DFT results

Q: What does DFT-PBEsol give for YLu3Ni4Sb4 (space group P-43m)?
A: The enthalpy of formation is -0.91 eV per atom.

Task: estimate the r2SCAN+rVV10 result for Hg4CdSe5 (space group I-4m2).
Answer: enthalpy of formation -0.33 eV per atom

Task: estimate the DFT-PBEsol result for O3-NaTiO2 (remark: without LO-TO splitting).
Answer: top zone-centre optical mode 595 cm-1

Task: estimate the DFT (LDA) result for rutile SnO2 (space group P42/mnm) (at 6 GPa).
Answer: hole effective mass (harmonic mean over directions) 1.342 m_0

Q: What does SCAN give for NaYS2 (space group R-3m) (at 0.5 GPa)?
A: The theoretical direct band gap is 3.530 eV.

Q: What does DFT-r2SCAN give for CuHfNS (space group P4/nmm)?
A: The density ρ is 8.38 g cm⁻³, the formation energy with respect to competing phases is 192 meV per atom and the cohesive energy is 5.64 eV per atom.

Q: What does DFT-r2SCAN give for ThTaO4Cl (space group P21/m)?
A: The cell volume per atom is 16.0 Å³ per atom.

When LiF (Fm-3m) at ambient pressure is measured, the highest zone-centre phonon is 305.2 cm⁻¹.
Task: estimate the DFT-PBEsol result for LiF (space group Fm-3m) (at 1.5 GPa) (remark: without LO-TO splitting).
Answer: top zone-centre optical mode 327 cm-1

In experiments on BaF2 (Fm-3m), the volume is 19.86 Å³/atom (diffraction).
Task: estimate the DFT (LDA) result for cubic BaF2 (space group Fm-3m).
Answer: cell volume per atom 18.4 Å³ per atom

When Li3N (P6/mmm) is measured, the band gap is 2.2 eV (300 K).
Q: What does DFT-HSE06 give for Li3N (space group R3m)?
A: The theoretical bandgap energy is 2.49 eV.

Task: estimate the LAK result for Li6AlP3 (space group Imm2).
Answer: density ρ 1.77 g cm⁻³ and formation energy with respect to competing phases 29 meV per atom

Task: estimate the DFT-r2SCAN result for K4Na2Al2H11 (space group P4mm).
Answer: density ρ 1.68 g cm⁻³ and cohesive energy 2.33 eV per atom

Experimentally, Mo (Im-3m) has a product of resistivity and mean free path of 6.2 10⁻¹⁶ Ω m² (film, 295 K, by Fuchs' model, Fuchs-Sondheimer fit of resistivity against thickness). Experimentally, unstrained Mo (Im-3m) has a plasma energy of 7.2 eV (295 K, Drude fit).
Q: What does DFT-r2SCAN give for body-centered cubic Mo (+4.5% shear strain between [001] and [110])?
A: The density of states within about 0.2 eV of the Fermi energy is 0.567 states/eV per atom, the mean Fermi velocity ⟨vF⟩ is 8.265 10⁵ m/s, the orientationally averaged unscreened plasma frequency is 8.664 eV, the ρ0λ averaged over transport directions is 6.223 10⁻¹⁶ Ω m² and the shear component of the stress tensor is 5.006 GPa.

Q: What does VASP (PBEsol with hybrid band edges) give for Si:Ga (N_Ga = 10^17.25 cm⁻³, T_growth = 1200 °C)?
A: The log₁₀ of the free-hole density nh in cm⁻³ is 17.21 and the log₁₀ of the charge carried by compensating defects in e per cm³ is 12.98.

Task: estimate the PBE+D3 result for MgZnO2 (space group R3m) (+0.75% uniaxial strain along [11-20]).
Answer: cell volume per atom 12.3 Å³ per atom

Task: estimate the r2SCAN, of the electrons alone, at long wavelengths result for ZnMoO4 (space group P2/c).
Answer: Δn 0.230 and n 2.349

Q: What does PBEsol with the coupling to phonons give for PdTl2 (space group I4/mcm)?
A: The linear specific heat coefficient is 4.61 mJ/(mol K²).

Q: What does SevenNet-0 (machine-learned potential) give for marcasite-type RuAs2 (space group Pnnm)?
A: The lowest zone-center optical phonon frequency (negative if imaginary) is 63.52 cm-1.

Task: estimate the DFT-r2SCAN result for Li17Sn2Ge (space group R-3m).
Answer: shear modulus of elasticity 13 GPa and Young's modulus E 33 GPa

Q: What does r2SCAN+rVV10 give for Ar3Hg (space group P63/mmc)?
A: The magnetic moment per atom is 0.00 μB/atom.

Q: What does DFT-r2SCAN give for oxyapatite (Ca10O(PO4)6)?
A: The density ρ is 3.09 g cm⁻³, the formation energy with respect to competing phases is 3 meV per atom and the cohesive energy is 5.88 eV per atom.

Task: estimate the PET-MAD-S 1.6+D3(BJ) (machine-learned potential) result for a sheet of ZnBi2Se4 (space group R-3m) (1 layer).
Answer: cleavage energy Ecl 0.38 J/m^2

Q: What does DFT-r2SCAN give for PuCr2B6 (space group Immm)?
A: The theoretical bandgap energy is 0.00 eV.

Task: estimate the PBE0 result for elpasolite Cs2NaLuF6.
Answer: enthalpy of formation -3.45 eV per atom